DFT results

Within DFT (r2SCAN), Fe4CoIr5 (Pmmm) is found to have a formation enthalpy of -0.1 eV atom⁻¹. IrMgIn3 (Pm-3m) was studied in AM05 (remark: doubtful: it includes the strain energy of another functional's geometry), where its formation enthalpy equals 0.1 eV atom⁻¹. Within DFT (r2SCAN), IrGa3 (Cmcm) is found to have a formation enthalpy of -0.4 eV atom⁻¹. Experimentally, IrGa3 (P42/mnm) has a formation enthalpy of -165 kJ/mol (298 K, direct synthesis calorimetry). Within r²SCAN+U, Ba2CuMn2F14 (C2/c) is found to have a formation enthalpy of -3.0 eV atom⁻¹. Within DFT (r2SCAN), RbNa2AlH6 (R3) is found to have a formation enthalpy of -0.2 eV atom⁻¹. Mo4Rh8Co3Ni (Cm) was studied in MACE-MPA-0 (machine-learned potential), where its formation enthalpy equals -0.2 eV atom⁻¹. As2Sb2TeSe2 (Pm) was studied in mBEEF (remark: doubtful: it includes the strain energy of another functional's geometry), where its formation enthalpy equals 0.0 eV atom⁻¹. Y4CTeSe2 (P2/m) was studied in DFT (r2SCAN), where its formation enthalpy equals -1.5 eV atom⁻¹. Within SevenNet-l3i5 (machine-learned potential), BaMg2Si2 (I4/mmm) is found to have a formation enthalpy of -0.3 eV atom⁻¹. BaLaRh2Sb2 (P-3m1) was studied in r²SCAN+rVV10, where its formation enthalpy equals -0.9 eV atom⁻¹. Sr3CuGe2 (Pnma) was studied in DFT (r2SCAN), where its formation enthalpy equals -0.5 eV atom⁻¹. Within PET-OMat-S (machine-learned potential), Be2PbSiP4 (I-4) is found to have a formation enthalpy of -0.2 eV atom⁻¹.